Calculated properties

With HSE, we obtain for Rb2MgBrCl3 [Immm] a calculated lowest direct bandgap of 6.13 eV and a calculated band gap with SOC of 5.74 eV.

With HSE, we obtain for NaBC [P-6m2] a calculated lowest direct bandgap of 1.80 eV and a calculated band gap with SOC of 0.92 eV.

With r2SCAN+rVV10, we obtain for Rb₃Np₃ZrSe₈ [R-3m] a calculated lowest direct bandgap of 0.46 eV.

With HSE, we obtain for Zn₂MoO₄(SeO₃) [P2₁] a calculated lowest direct bandgap of 5.30 eV and a calculated band gap with SOC of 5.29 eV.

With HSE, we obtain for CsNaTcCl₆ [P-31c] a calculated lowest direct bandgap of 3.41 eV.

Calculations on CsCuCdS₂ [I-4m2] with HSE yield a calculated lowest direct bandgap of 2.28 eV, a crystallographic density D_x of 4.89 g/cm3 and a signed distance to the hull of all other phases (positive above) of 58 meV/atom.

Calculations on KCdAs [P4/nmm] with HSE yield a calculated lowest direct bandgap of 0.83 eV and a calculated band gap with SOC of 0.73 eV.

Calculations on GdGaO3 [Pnma] with HSE yield a calculated lowest direct bandgap of 5.73 eV and a calculated band gap with SOC of 5.71 eV.

Calculations on Hf₃N₄ (trihafnium tetranitride) [R-3m] with HSE yield a calculated lowest direct bandgap of 2.58 eV, a calculated band gap with SOC of 2.00 eV and a calculated smallest same-k valence-to-conduction gap with SOC of 2.47 eV. In the lab, Hf3N4 (I-43d) shows a band gap of 1.8 eV (at an unstated temperature, by x-ray absorption and emission). In the lab, Hf3N4 (cubic Th3P4 type, I-43d) shows a band gap of 1.8 eV (nearly direct; spectroscopy combined with theory, soft X-ray spectroscopy).

With HSE, we obtain for Cs₂BaPu₃O₁₂ [P-1] a calculated lowest direct bandgap of 2.74 eV.

Calculations on LaAcCoAlO₆ [R3] (non-spin-polarized) with r²SCAN yield a calculated lowest direct bandgap of 1.64 eV.

With HSE, we obtain for Ca₂Bi₁₀O₁₇ [P1] a calculated lowest direct bandgap of 3.51 eV and a calculated band gap with SOC of 3.26 eV.

Calculations on C₈H₁₃CuN₅O₇ [P-1] with HSE yield a calculated lowest direct bandgap of 3.67 eV.

Calculations on La₇OsBr₁₂ [R-3] with HSE yield a calculated lowest direct bandgap of 0.42 eV and a calculated band gap with SOC of 0.34 eV.

With GGA-PBEsol, we obtain for PbFeO(BO₃) [Pnma] a calculated lowest direct bandgap of 0.25 eV.

With r2SCAN0, we obtain for terbium iron garnet (TbIG) (remark: 4f levels left out) a calculated lowest direct bandgap of 4.61 eV.

With HSE, we obtain for RbGeVTe₃ [P2₁/m] a calculated lowest direct bandgap of 0.69 eV and a calculated band gap with SOC of 0.41 eV.

Calculations on ordered RbBa₀.₅Ca₀.₅Cl₃ [P2₁/c] with HSE yield a calculated lowest direct bandgap of 6.80 eV and a calculated band gap with SOC of 6.77 eV.

With r2SCAN+rVV10, we obtain for Fr₂Pd₃Te₄ [Fmmm] a calculated lowest direct bandgap of 1.00 eV, a calculated band gap with SOC of 0.78 eV and a calculated smallest same-k valence-to-conduction gap with SOC of 0.98 eV.

Calculations on RbGeBrF2 [P21/m] with HSE yield a calculated lowest direct bandgap of 4.75 eV and a calculated band gap with SOC of 4.68 eV.

Calculations on SnSbS₂Cl [P2₁/m] with HSE yield a calculated lowest direct bandgap of 1.72 eV, a calculated band gap with SOC of 1.57 eV and a calculated smallest same-k valence-to-conduction gap with SOC of 1.69 eV.

With HSE, we obtain for CsP₃O₈ [P-3] a calculated lowest direct bandgap of 7.30 eV and a calculated band gap with SOC of 7.16 eV.

Calculations on Ca₂ZnSiTe [R3m] (non-spin-polarized) with HSE yield a calculated lowest direct bandgap of 1.30 eV and a crystallographic density D_x of 3.89 g/cm3.

With HSE, we obtain for La₂Zr₂O₅Se₂ [I4/mmm] a calculated lowest direct bandgap of 2.76 eV and a calculated band gap with SOC of 2.59 eV.